DFT results

According to r²SCAN, HfV4Mo5 in P4/mmm has an optical reflectivity R at 450 nm of 56 %, an optical reflectivity R at 550 nm of 60 %, an optical reflectivity R at 633 nm of 60 % and an optical reflectivity R at 650 nm of 60 %. According to r2SCAN+rVV10, ScMgAl2 in P4/mmm has a cell volume per atom of 18.5 Å3/atom. At the r2SCAN+rVV10 level, the cubic boron phosphide (110)/cubic gallium nitride (110) interface shows an interface separation work (W_sep) of 4.13 J m-2, a closest approach of atoms across the junction of 1.58 Å and an interface dipole potential step of 1.38 eV. According to r2SCAN+rVV10, the PtSeS/hafnium diselenide vdW heterojunction has an interlayer binding energy of 14.4 meV/Å^2, a van der Waals gap of 3.36 Å and an interfacial dipole step ΔV of 0.0514 eV. At the r2SCAN+U level, Ca7NiIr2O12 in R32 shows a logarithmic derivative of the magnetic moment with respect to volume of 0.22 and a bulk modulus −V(∂P/∂V) of 120 GPa. At the HSE06 level, Rb4Zn7Pb6Sb10 in R3c shows a net spin moment of 0.00 μB/atom. According to r²SCAN, CoPtGe in P21/m has a ρ × λ (worst axis) of 18.2 ×10⁻¹⁶ Ω m² and a spin polarization of the current of 63 %. At the r²SCAN level, Bi2(SO3)(SO4)2 in Cc shows a hole self-trapping energy of 1.49 eV and a position of the hole polaron level relative to the valence band edge of 3.17 eV. According to r²SCAN, La10In3Sn3 in P-62m has an electric field gradient V_zz at In of 4.30 ×10²¹ V/m², an EFG asymmetry (In) of 0.93, a magnitude of C_Q(In) of 80.3 MHz, a highest zero-field quadrupole resonance frequency of the In nuclei of 12.4 MHz, an electric field gradient V_zz at Sn of -7.27 ×10²¹ V/m² and an EFG asymmetry (Sn) of 0.98. According to r²SCAN, Nb2PtAu2 in Immm has a Drude plasma frequency of 4.28 eV, a root-mean-square Fermi velocity of 4.07 ×10⁵ m/s, a bulk resistivity × electron mean free path of 12.9 ×10⁻¹⁶ Ω m², a minimum plasma energy ħω_p of 2.78 eV, a largest principal plasma frequency of 5.73 eV and a resistivity scaling figure of merit ρλ for the best axis of 7.45 ×10⁻¹⁶ Ω m². At the r²SCAN level, MoMnGaC in P-6m2 shows a Ga 4p electron count per atom (filled states) of 2.2, a Ga 4p-band center vs. E_F (occupied states) of -3.91 eV, a C 2p electron count per atom (filled states) of 3.2 and a C 2p-band center vs. E_F (occupied states) of -5.59 eV. At the r2SCAN+U+rVV10 level, CsPbCo2Br8 in R-3 shows a magnitude of m_s(Co) with SOC of 2.54 μ_B and a net spin magnetisation including spin-orbit coupling of 5.30 μB per formula unit. At the HSE06 level, CaAu2SnS4 in I222 shows a calculated E_g (direct) of 2.44 eV, a calculated band-gap energy (incl. SOC) of 1.82 eV and a calculated direct gap E_g,dir with spin-orbit coupling included of 2.36 eV. According to r²SCAN, NdSF in P4/nmm has an energy spacing of the two uppermost valence bands of 0.00 eV. At the HSE06 level, Ge22Se78 glass (remark: a learned potential made the glass) shows a calculated electronic gap not counting tail states of 2.342 eV. At the r²SCAN level, D88 Ti5Si3 shows an elastic modulus c11 of 301 GPa, an elastic modulus c12 of 116 GPa, an elastic modulus c13 of 54.8 GPa, an elastic modulus c33 of 285 GPa and an elastic modulus c44 of 102 GPa. In experiments on it, the C11 is 285 GPa (hexagonal Ti5Si3, 298 K), the C12 is 106 GPa (single crystal, rectangular parallelepiped resonance), the C13 is 53 GPa, the C33 is 268 GPa (hexagonal Ti5Si3, 298 K) and the C44 is 93 GPa (hexagonal Ti5Si3, 298 K). At the a dielectric-dependent hybrid+SOC level, the LaAl0.5Sc0.5O3/strontium titanate interface on a (001) LaAl0.5Sc0.5O3 substrate shows a valence band discontinuity ΔE_v (positive if higher in LaAl0.5Sc0.5O3) of -0.360 eV, a calculated band gap of LaAl0.5Sc0.5O3 of 6.399 eV and a calculated band gap of SrTiO3 of 3.439 eV. According to r2SCAN+rVV10, Re2O4Cl5 in P-1 has a calculated E_g (direct) of 1.27 eV and a calculated band-gap energy (incl. SOC) of 1.19 eV. At the r²SCAN level, Lu8O11 in P212121 (no spin) shows a density of 9.40 g/cm3 and an atomisation energy per atom of 7.16 eV/atom. According to r2SCAN+rVV10, DyAl3Cl12 in P3112 has an in-plane (ab) hole effective mass of 30 m₀. At the r²SCAN level, ordered In0.5Al0.5S in Ima2 shows a m_e* of 0.35 m₀. At the PBEsol level, the Gd_Nb defect (4-fold site) in Nb3Si2 in P4/mbm (substituted fraction x = 1/18) shows a DOS within ~0.4 eV of E_F of 0.574 states/eV per atom, a spin polarization near the Fermi level of -0.86 %, a net spin magnetisation per cell of 6.982 μ_B and a largest atomic spin magnetic moment of 6.925 μ_B. According to r2SCAN with HSE06 band edges, Sn on Pt's site in Ca2PtSnO6 in P21/c (in the growth that favours it most) (remark: Its formation energy is below zero at every Fermi level, so either the crystal takes up this defect in bulk, or a competing phase that would limit it isn't listed) has an energy of defect formation with the Fermi level at the gap centre of -0.33 eV. According to LDA, CdPbSeTe in P3m1 (at a pressure of 1.5 GPa) has a calculated VBM–CBM gap of 0.00 eV.